DFT results

| Compound | Symmetry | System | Method | Result | expt. |
|---|---|---|---|---|---|
| α-quartz SiO2 | P3221 | temperature: 300 | Boltzmann equation in PET-MAD, on a structure that the potential relaxed and DFT didn't | wave-like tunneling fraction of κL at room temperature from the Boltzmann transport equation with a machine learning potential 5 %; relative weight of the four-phonon channel in the scattering of phonons that carry heat, from MLIP-based Boltzmann transport at room temperature 19 %; Λ50 at room temperature (phonon BTE, MLIP) 9.6 nm | - |
| YRu2Si2 (yttrium ruthenium silicide) | I4/mmm | - | WC | DOS within ~0.2 eV of EF 0.534 states/eV per atom | - |
| Pt3SeS5 | R3 | two-dimensional crystal, 1L nanosheet | PBE+D3(BJ) | cleaving energy 0.6 J m⁻² | - |
| Rb2Ni3Se4 (rubidium nickel selenide) | Fmmm | - | HSE06 | theoretical Eg (direct) 2.07 eV | - |
| Pt-Cu-Al compound Pt2CuAl | P4/mmm | Ag-for-Cu substitution, 12.5% Ag-doped | GGA-PBE | unit cell dimension a 4.007 angstrom; c-axis length 3.561 angstrom; average bond length at the dopant site (12 nearest neighbors) 2.780 angstrom; volume change per atom 1.282 % | - |
| TaSi2 (tantalum silicide) | - | slab cut parallel to the (0001) plane, thickness ~9 Å, As replacing the outermost Si atoms | GGA-PBEsol | average nearest-neighbor distance 2.595 angstrom; geometric thickness (center to center of the outermost atoms) 7.082 angstrom; distance from a substituted site to the nearest host atom in the film 2.740 angstrom | - |
| TmMg3 | Fm-3m | - | r²SCAN | Tm-d PDOS at the Fermi energy 1.06 per eV per Tm atom | - |
| BN | P-6m2 | biaxial ε∥ = -1.5%, (0001) plane | PBE0@PBE | theoretical direct gap Eg,dir 6.655 eV | BN (hexagonal layered, P63/mmc): smallest direct gap 6.36 eV (film, 300 K, photocurrent excitation spectroscopy) |
| TaNbBe4 | Immm | - | r²SCAN | mean atomic volume 11 A^3/atom | - |
| rock-salt CaS | Fm-3m | at 3 GPa | PBE+D3 | theoretical electronic band gap 2.2 eV | CaS (NaCl type, Fm-3m) at ambient pressure: band gap 4.43 eV (single crystal, 2 K, indirect, X conduction band to Gamma valence band) |
| α-Zr | - | uniaxially strained by -1.2% along [11-20] | MEAM (force field) | mean atomic volume 23 A^3/atom | unstrained Zr (P63/mmc): volume 23.28 Å³/atom (diffraction) |
| Co2TiGe | Fm-3m | double counting: fixed, kelvin: 600 | PBEsol+DMFT at 600 K with a fixed double counting, paramagnetic | band gap of the paramagnetic state from DMFT 0.0 eV; effective mass enhancement from dynamical mean-field theory 1.9; Sommerfeld coefficient γ per formula unit from DMFT 25.4 mJ/(mol K²); DMFT long-time local moment along one axis in the paramagnetic state, maximum over sites 0.5 μ_B; max. local √⟨m_z²⟩ (DMFT) 1.57 μ_B | - |
| RbAgZrTe3 | P21/m | - | HSE06 | theoretical Eg (direct) 0.72 eV | - |
| HgZn2S3 | I-4m2 | - | GGA-PBEsol | frequency of the lowest Γ-point optical mode (negative values denote imaginary frequencies) 34.35 1/cm | - |
| Rh-Pd-Ga compound RhPdGa | Pnma | - | r²SCAN | mass density 10.93 g/cm3; formation energy with respect to competing phases 12 meV atom⁻¹; atomization energy per atom 4.68 eV/atom; DOS(EF) 0.54 per eV per atom | - |
| ScRu2Sb (scandium ruthenium antimonide) | Fm-3m | element: Sb | r2SCAN, harmonic | r2SCAN-calculated lowest optical vibrational frequency at Γ (minus sign for imaginary modes) 185 1/cm; r2SCAN wavenumber of the highest optical mode at Γ excluding the non-analytical term 264 1/cm; lowest cell-doubling phonon frequency (r2SCAN, negative if imaginary) 130 1/cm; largest imaginary phonon frequency (r2SCAN, given as negative, 0 if none) 0 1/cm; maximum phonon wavenumber at the r2SCAN level 314 1/cm; r2SCAN phonon frequency averaged over all modes 192 1/cm | - |
| WV2 | Fd-3m | - | GGA-PBEsol | ρ(300 K) 16 μΩ-cm | - |
| Bi2SeCl | R-3m | - | r2SCAN+rVV10 | formation energy -0.6 eV/atom | - |
| Eu3SiO | Pnma | - | GGA-PBE | mean atomic volume 24 A^3/atom | - |
| face-centered cubic Al | - | - | GGA-PBE | DOS within ~0.4 eV of EF 0.417 states/eV per atom | - |
| Nb2AlC MAX phase | P6_3/mmc | - | r²SCAN | mass density 6.41 g/cm3; formation energy with respect to competing phases 1 meV atom⁻¹; atomization energy per atom 6.61 eV/atom; DOS(EF) 0.39 per eV per atom | density 6.34 g/cm³ (polycrystal) |
| AgAlCl4 | P21/c | - | r2SCAN+rVV10 | net spin moment 0.0 μB/atom | - |
| La3PtAu2As3 (lanthanum platinum gold arsenide) | P3m1 | - | r²SCAN | formation energy -1.0 eV/atom | - |
| Na2HgO2 (sodium mercury oxide) | I4/mmm | - | GGA-PBEsol | elastic stiffness c33 172.9 GPa; elastic stiffness c44 13.50 GPa; Poisson's ratio from the Hill-averaged bulk and shear moduli 0.285; longitudinal acoustic velocity (polycrystalline average) 3.627 km s⁻¹; vt (polycrystal) 1.988 km s⁻¹; Debye temperature from elastic constants 265.0 K | - |